Calculated properties

GaZnAgS3 in Cm, monoclinic | DFT-r2SCAN (remark: without LO-TO splitting) | highest zone-center phonon: 386 cm-1
high-pressure uranyl oxide | DFT-r2SCAN (remark: without LO-TO splitting) | highest zone-center phonon: 796 cm-1
V2Si2O7 in P-1, triclinic | r2SCAN+U (remark: without LO-TO splitting) | highest zone-center phonon: 1223 cm-1
SnNb2 in P63/mmc, hexagonal | MACE-MPA-0 (machine-learned potential) (remark: without LO-TO splitting) | highest zone-center phonon: 227 cm-1
CoRu3Nb2 in R-3m, rhombohedral | MACE-MPA-0 (machine-learned potential) (remark: without LO-TO splitting) | highest zone-center phonon: 273 cm-1
Co2MnAl4 in I4mm | DFT-PBEsol (remark: not the ground state; doubtful; without LO-TO splitting) | highest zone-center phonon: 393 cm-1
GaInAl2 in P4/mmm, tetragonal | SevenNet-l3i5 (machine-learned potential) (remark: without LO-TO splitting) | highest zone-center phonon: 159 cm-1
Cd3Se2Te in Imm2, orthorhombic | DFT-r2SCAN (remark: without LO-TO splitting) | highest zone-center phonon: 183 cm-1
SbTeSe3 in P21/m, monoclinic | r2SCAN+rVV10 (remark: has imaginary modes; without LO-TO splitting) | highest zone-center phonon: 263 cm-1
CdBeO2 in Pna21 | DFT-r2SCAN (remark: without LO-TO splitting) | highest zone-center phonon: 797 cm-1
Co2NiGe2 in R3m, -1.6% uniaxial strain along [11-20] | DFT-r2SCAN (remark: without LO-TO splitting) | highest zone-center phonon: 286 cm-1
PS2 in C2/m, monoclinic | DFT (LDA) (remark: without LO-TO splitting) | highest zone-center phonon: 487 cm-1
AlCo2Si in Fm-3m, cubic | vdW-DF2 (remark: without LO-TO splitting) | highest zone-center phonon: 326 cm-1
Zr2Hf2S3Se5 in P3m1, trigonal, (0001) biaxial strain, ε = +1.5% | rVV10 (remark: without LO-TO splitting) | highest zone-center phonon: 296 cm-1
Sr2MgSb2 in Cmc21 | DFT-PBEsol (remark: without LO-TO splitting) | highest zone-center phonon: 253 cm-1
rubidium calcium hydride in Pm-3m, cubic | DFT-r2SCAN (remark: without LO-TO splitting) | highest zone-center phonon: 1125 cm-1
NdSe2 in P21/c | r2SCAN+rVV10 (remark: without LO-TO splitting) | highest zone-center phonon: 208 cm-1
rhombohedral molybdenum(IV) sulfide, +2% uniaxial strain parallel to [0001] | r2SCAN+D3(BJ) (remark: without LO-TO splitting) | highest zone-center phonon: 471 cm-1 [expt.: unstrained MoS2 (P63/mmc): highest zone-centre phonon 470 cm⁻¹ (300 K, infrared reflectivity)]
AlK3P2 in Ibam, orthorhombic, (001) biaxial strain, ε = +2.4% | r2SCAN+D4 (remark: without LO-TO splitting) | highest zone-center phonon: 369 cm-1
plumbous oxide in Pmn21, orthorhombic | r2SCAN+rVV10 (remark: without LO-TO splitting) | highest zone-center phonon: 441 cm-1
SnPt2Y2 in P4/mbm, tetragonal | MACE-MPA-0 (machine-learned potential) (remark: without LO-TO splitting) | highest zone-center phonon: 180 cm-1
tetragonal strontium titanium oxide in I4/mcm, tetragonal | N12 (remark: without LO-TO splitting) | highest zone-center phonon: 822 cm-1 [expt.: SrTiO3 (cubic perovskite, Pm-3m): highest zone-centre phonon 546.1 cm⁻¹ (single crystal, 300 K, FTIR reflectivity)]
Pb5C4Ge in I-4m2, +1% biaxial strain in the (001) plane | DFT-PBEsol (remark: without LO-TO splitting) | highest zone-center phonon: 499 cm-1
PbZr3Ca4O12 in Im-3m, cubic | BEEF-vdW (remark: without LO-TO splitting) | highest zone-center phonon: 807 cm-1
RbCsI2 in P4/mmm, tetragonal | DFT-PBEsol (remark: without LO-TO splitting) | highest zone-center phonon: 78 cm-1
Al5GaSbAs5 in P3m1, trigonal | DFT-PBEsol (remark: without LO-TO splitting) | highest zone-center phonon: 380 cm-1
Ni4S in P-421c, tetragonal | PET-OMat-S (machine-learned potential) (remark: without LO-TO splitting) | highest zone-center phonon: 365 cm-1
In3S2 in R-3m, rhombohedral | DFT-PBEsol (remark: without LO-TO splitting) | highest zone-center phonon: 207 cm-1
In4GaN4Bi in R3m, rhombohedral | SevenNet-0 (machine-learned potential) (remark: without LO-TO splitting) | highest zone-center phonon: 517 cm-1
TlCs2As in Amm2, orthorhombic | r2SCAN+rVV10 (remark: has imaginary modes; without LO-TO splitting) | highest zone-center phonon: 158 cm-1
Sn2CdPbSe4 in Pmmm, orthorhombic, sheared by +2.25% between the [100] and [010] axes | DFT-r2SCAN (remark: without LO-TO splitting) | highest zone-center phonon: 149 cm-1
YCu4Zn2 in I4/mmm, +2.25% biaxial strain in the (001) plane | DFT-r2SCAN (remark: without LO-TO splitting) | highest zone-center phonon: 272 cm-1